First-principles data

r2SCAN meta-GGA predicts that ordered Cd0.6Hg0.4S0.2Se0.8 in R3m, no. 160 (-1% uniaxial strain along [0001]) has an energy difference ΔE with respect to the unstrained lattice of 0.590 meV per atom and a uniaxial tensile stress (negative in compression) of -0.581 GPa.
r2SCAN meta-GGA gives Ti2AgAu in Pmma, no. 51 an absorptive part of the interband relative permittivity at 3 eV of 17 and an absorptive part of the interband relative permittivity at 5 eV of 12.
r2SCAN meta-GGA gives SrLa3Cu2N4 in Amm2 a calculated energy band gap of 0.0 eV.
HSE06 hybrid DFT gives tysonite-type bismuth fluoride a calculated energy band gap of 6.9 eV.
r2SCAN meta-GGA predicts that a neutral Ga vacancy in gallium sesquisulfide in Imm2, no. 44 (Ga-rich) has a formation energy E_f of 3.8 eV.
r2SCAN with HSE06 band edges gives NiSi on Si(111), with segregated As (remark: this method failed its lab check) an electron Schottky barrier of 0.51 eV and a hole Schottky barrier of 0.61 eV.
r2SCAN+DMFT at 600 K with a fixed double counting, paramagnetic, with an assumed rate for phonons predicts that Mg2Fe3Si3N8 in P-4, no. 81 (double counting: fixed, bands: r2scan, kelvin: 600) has a DMFT resistivity at 600 K of 6010 micro-ohm cm.
r2SCAN+D3(BJ) gives nitrogen in Immm, no. 71 (at 3 GPa) a calculated lowest direct band-gap energy E_dir of 7.420 eV. Experimentally, N2 (Pa-3) has an optical gap of 8.5 eV (film, 6 K, VUV absorption).
r2SCAN+rVV10 gives Ba3Si2P4 in C2/c, no. 15 a me* of 0.44 m₀.
r2SCAN meta-GGA gives Ca13In6F43 in R3, no. 146 an In 5s electron count per atom (filled states) of 0.5, a band center ε_5s − EF of occupied In states of -8.84 eV, an In 5p electron count per atom (filled states) of 0.5, a band center ε_5p − EF of occupied In states of -8.45 eV, a F 2p electron count per atom (filled states) of 5.7 and a band center ε_2p − EF of occupied F states of -7.19 eV.
r2SCANh gives YScO4 in Cm, no. 8 (+2% biaxial strain in the (010) plane, other dimensions held) a calculated energy band gap of 5.0 eV.
DFT (PBEsol) gives Ba2ScBiTi2O9 in Cmmm, no. 65 (remark: doubtful) a me* of 0.67 m₀.
HSE06 hybrid DFT predicts that lithium metagermanate in C2/m, no. 12 has a calculated energy band gap of 6.4 eV. Experimentally, Li2GeO3 (phase not stated) has an optical gap of 6.0 eV (approximate value, photoluminescence).
HSE06 hybrid DFT gives CuGa3As2Se2 in P-4m2 a calculated smallest valence-to-conduction band separation at the same k-point of 1.04 eV and a calculated SOC-corrected band gap of 0.96 eV.
r2SCAN meta-GGA gives In2Ga4O9 in P-3c1, no. 165 an E_hull of 51 meV per atom, an atomization energy per atom of 4.74 eV per atom and a D_calc of 6.80 g/cm^3.
DFT (PBEsol) predicts that PtCo3 in Pm-3m, no. 221 (-2.4% biaxial strain in the (110) plane) (remark: doubtful) has a magnetocrystalline anisotropy energy (MAE, easy axis positive) of 0.129 meV per atom and a magnetocrystalline anisotropy constant K (K > 0 for an easy axis) of 1.815 MJ/m³. In the lab, unstrained PtCo3 (hexagonal, P63/mmc) shows a magnetic anisotropy constant of 2.1 MJ/m³ (298 K).